First ionization energy
- aluminum: 5.99 eV
- chlorine: 12.97 eV
- uranium: 6.19 eV
- rhodium: 7.46 eV
- iron: 7.90 eV
- ruthenium: 7.36 eV